- Hf3TaRh2 (P4/mmm, no. 123): DFT-r2SCAN position of the reflectivity dip 420 nm, reflectance at the dip 41 %
- gadolinium orthoniobate (GdNbO4) (P2/c, no. 13), (010) surface, film thickness 10.9 Å: DFT-HSE06 calculated VBM–CBM gap 4.71 eV [expt.: bulk GdNbO4 (monoclinic fergusonite, C2/c): band gap = 4.93 eV (powder, UV-vis diffuse reflectance)]
- La2Mg4NiRu (Amm2): DFT-r2SCAN average net Bader charge per La atom 0.99 e, average net Bader charge per Mg atom 0.99 e, average net Bader charge per Ni atom -2.66 e, average net Bader charge per Ru atom -3.27 e
- nickel monotelluride (NiTe) (R3m, no. 160): DFT-r2SCAN (ρλ)_max (worst transport axis) 26.8 ×10⁻¹⁶ Ω m²
- Cs2PbF2Cl2 (I4/mmm, no. 139): DFT-r2SCAN cell volume per atom 29.8 Å³/atom
- AgHg2AlTe4 (Pc, no. 7), temperature: 300, bands: hse06, carriers: electrons, doping: 19: perturbation theory (r²SCAN) clamped-ion permittivity ε∞ used for AMSET transport calculations 9.8
- MgMnRu2C (P4/mmm): DFT-r2SCAN (ρλ)_max (worst transport axis) 16.5 ×10⁻¹⁶ Ω m²
- CsW2O6 (I41/amd, no. 141): DFT-HSE06 calculated bandgap Eg for a single spin orientation 4.26 eV